C2H10MgN8O4 in P21/c; r²SCAN+rVV10; volume 8.8 Å³ per atom [measured: volume 9.19 Å³/atom (173 K, diffraction)]
CoIn<sub>3</sub>Pt<sub>2</sub> in P-3m1, trigonal; rVV10; net moment 0.23 μB per atom
B<sub>6</sub>F<sub>2</sub>Li<sub>2</sub>O<sub>9</sub> in Cc, monoclinic, native fluorine interstitial, growth conditions giving the lowest defect formation energy; r²SCAN with HSE06 band edges; formation energy with Fermi level at valence band top (charge 0) 2.31 eV; formation energy with Fermi level at valence band top (charge -1) 4.39 eV
O1-nickel(IV) oxide, CB electrons; HSE06 + spin-orbit coupling; Seebeck coefficient at 600 K (doping 1e+18 per cm³) -727 μV/K; Seebeck coefficient at 600 K (doping 1e+19 per cm³) -528 μV/K; Seebeck coefficient at 600 K (doping 1e+20 per cm³) -333 μV/K; Seebeck coefficient at 600 K (doping 1e+21 per cm³) -156 μV/K
IrSiU in Pnma, orthorhombic; DFT (r2SCAN); largest spin moment within a sphere 1.89 μB; best other order less best altermagnet -79 meV per magnetic atom
Al<sub>2</sub>BeN<sub>4</sub>Si in I-4, tetragonal; DFT (r2SCAN); electronic permittivity 4.27; lowest optical vibration at Γ 381 cm⁻¹; highest vibration at Γ, with the longitudinal shift 1000 cm⁻¹; mean frequency of the polar vibrations 668 cm⁻¹
DyMn6Ge6 in #191; DFT (r2SCAN); interband ε2 (0.5 eV) 54; interband ε2 (0.75 eV) 31; interband ε2 (1 eV) 34; interband ε2 (1.25 eV) 31; interband ε2 (1.5 eV) 28; interband ε2 (2 eV) 24
MnNiCu2 in I4/mmm; r²SCAN + spin-orbit coupling; orbital moments (spins along c, Cu) 0.007 μB; orbital moments (spins along a, Ni) 0.024 μB; orbital moments (spins along a, Cu) 0.006 μB
Au<sub>4</sub>Mg<sub>2</sub>Y<sub>3</sub> in Amm2, orthorhombic; DFT (r2SCAN); absorption of a small sphere in water (400 to 700 nm) 26 μm²/μm³; absorption of a small sphere in water (700 to 1350 nm) 6.1 μm²/μm³
HfN<sub>4</sub>V<sub>4</sub>Zr<sub>3</sub> in I4mm, tetragonal; MACE-MPA-0 (machine-learned potential); energy of formation -1.23 eV per atom
SnSb2Te4 in R-3m, 121Sb Mössbauer spectrum; r²SCAN+rVV10; isomer shift against InSb (Sb) -6.16 mm/s
CeO<sub>16</sub>Sn<sub>7</sub> in Fmmm, orthorhombic; hybrid DFT (HSE06); volume 12.5 Å³ per atom
trigonal elemental selenium; r²SCAN+D4; volume 27.5 Å³ per atom [measured: volume 27.26 Å³/atom (diffraction)]
GaLa<sub>4</sub>Pt<sub>3</sub> in Pmm2, orthorhombic; DFT (r2SCAN); electrons per atom (filled shells, Ga 4s) 1.2; band centre from the Fermi level (filled shells, Ga 4s) -6.06 eV; electrons per atom (filled shells, Ga 4p) 2.1; band centre from the Fermi level (filled shells, Ga 4p) -1.68 eV
Ba2Eu2InGa3Al4 in I4mm; PET-OMat-S (machine-learned potential); bulk modulus 31 GPa
NaLuO2 in R-3m; DFT (r2SCAN); field gradient Vzz (Na) -0.38 ×10²¹ V/m²; field gradient's asymmetry (Na) 0.00; quadrupole coupling size (Na) 0.946 MHz; highest NQR line (Na) 0.473 MHz; field gradient Vzz (Lu) 14.2 ×10²¹ V/m²; field gradient's asymmetry (Lu) 0.00
Sc2PtPd in Fm-3m; DFT (r2SCAN); lowest optical phonon at the zone centre (negative if imaginary) 66.26 cm⁻¹; electron-phonon coupling constant λ 0.393; electrons' mean free path at 300 K 6.985 nm
Al<sub>4</sub>As<sub>3</sub>Sb in P3m1, trigonal; SG4; mean electron mass 0.15 electron masses
AlFe<sub>2</sub>Sc<sub>8</sub> in C2/m, monoclinic; DFT (r2SCAN); states at the Fermi level per eV per atom of its element (Sc 3d) 0.62; states at the Fermi level per eV per atom of its element (Fe 3d) 0.42; states at the Fermi level per eV per atom of its element (Al 3p) 0.17
BaCa3Rh in P63/mmc; DFT (r2SCAN); bulk modulus 15 GPa
ZB gallium(III) arsenide, p-type carriers; r²SCAN + spin-orbit coupling (remark: The undoped crystal's own electrons and holes change the coefficient by 10 μV/K or more up to 10¹⁸ per cm³ at 900 K, and the second set's often at heavier doping and lower temperature too. Those values hang on the gap, and on giving electrons and holes the same relaxation time. r2SCAN usually makes a gap too narrow. HSE06 gives these bands a gap of 1.26 eV); Seebeck coefficient at 600 K (doping 1e+18 per cm³) 548 μV/K; Seebeck coefficient at 600 K (doping 1e+19 per cm³) 353 μV/K; Seebeck coefficient at 600 K (doping 1e+20 per cm³) 180 μV/K; Seebeck coefficient at 600 K (doping 1e+21 per cm³) 74 μV/K
Fr2RbGdF6 in Fm-3m; DFT (r2SCAN); energy of formation -3.49 eV per atom
AgAlHg<sub>2</sub>Te<sub>4</sub> in I-42m, tetragonal, temperature: 300, bands: hse06, carriers: holes, doping: 19; AMSET without the carriers' screening of phonons (r²SCAN's bands fitted to HSE06's, with spin-orbit coupling); Seebeck coefficient with 10¹⁹ holes per cm³ at 300 K by AMSET 288 μV/K; peak power factor with holes at 300 K by AMSET 7.0 μW/(cm K²); peak power factor with holes at 300 K by AMSET along the best axis 7.1 μW/(cm K²); ratio of the best axis's peak power factor with holes at 300 K by AMSET to the worst axis's at that doping 1.0; peak figure of merit with holes at 300 K for an assumed lattice 0.18
K4CaU3O12 in Im-3m; GW (G0W0@r²SCAN); quasiparticle weight at valence top 0.74; quasiparticle weight at conduction bottom 0.69